W3La2O12 [C2/c, No. 15] by r²SCAN → mass density 6.56 g cm⁻³, decomposition energy (negative if stable) -4 meV atom⁻¹, cohesive energy 6.74 eV per atom [measured: density 6570 kg/m³]
IrScSb [Pnma, No. 62] by r2SCAN, for the best-conducting or the mean polarisation → lowest plasmon excitation energy (polarization-averaged or polarized along the best-conducting direction) 18.53 eV
GaV3Nb2 [P63/mmc, No. 194] by r²SCAN → mass density 7.52 g cm⁻³, decomposition energy (negative if stable) 19 meV atom⁻¹, cohesive energy 5.15 eV per atom, density of states at the Fermi energy 1.05 per eV per atom
VOBrCl [C2] by r2SCAN+rVV10 → volume 19.9 Å3/atom
SiTeS [I212121, No. 24] by B3LYP → heat of formation -0.36 eV per atom
Na3AsS3 [R3c, No. 161] by r2SCAN, for one domain at 0 K → unsigned longitudinal piezoelectric modulus d in the c direction 33.1 pC/N
ReO3-type ScF3 by r²SCAN → mass density 2.59 g cm⁻³, cohesive energy 5.92 eV per atom [measured: density 2.5 g/cm³, cohesive energy 5.86 eV per atom (heats of formation)]
NbMo2ReTe8 [Pmm2] by r²SCAN → mh* along the heaviest direction 4.49 mₑ, splitting between the top two valence bands at the VBM 0.45 eV, minimum energy separation to the next conduction band for states near the CBM 0.22 eV, closest approach in energy of the top valence band to the next lower band around the VBM 0.05 eV, mean in-plane me* (r²SCAN) 1.48 mₑ
ZnO grown in a hydrogen ambient (10^0 bar, 700 °C, anion share 0.8) with Li at a doping level of 10^18 cm⁻³ and given a post-growth anneal at 600 °C by HSE (33% exact exchange) with charged-cell correction (remark: hydrogen from H2 or its compound with the anion, whichever gives it the lower chemical potential) → acceptor ionisation energy 0.499 eV
RbBF4 [I-42m, No. 121] by r2SCAN+rVV10 → heat of formation -3.25 eV per atom [measured: RbBF4 (Pnma): formation enthalpy -1880 kJ/mol (298.15 K, National Bureau of Standards critical evaluation of thermochemical measurements)]
Bi2Te3-type In2Te3 [R-3m, No. 166] by r2SCAN+rVV10, from the Fermi surface → average plasma frequency ωp 2.40 eV
HfGeTe [P4/nmm, No. 129] by r²SCAN → electrical resistivity at 300 K 16.4 uOhm cm
FeCa3O4 [R-3m, No. 166], transition: Curie by r2SCAN+U fit to orders, mean field → mean-field TC from exchange constants fitted to the energies of magnetic configurations 89 K
CrO2H [Pmn21, No. 31] by r²SCAN → shear modulus 115 GPa, tensile modulus 284 GPa
cubic CdSe [F-43m, No. 216], +1.6% biaxial strain in the (001) plane, other dimensions held by MACE-MPA-0 (machine-learned potential) → strain energy Es 3.861 meV atom⁻¹, direction-averaged in-plane stress σip (positive for tension) 1.242 GPa
B1 LaSe, +1.5% biaxial strain in the (001) plane, other dimensions held by PET-OMat-S (machine-learned potential) → lowest optical phonon frequency at Γ (imaginary shown as negative) 161.2 cm-1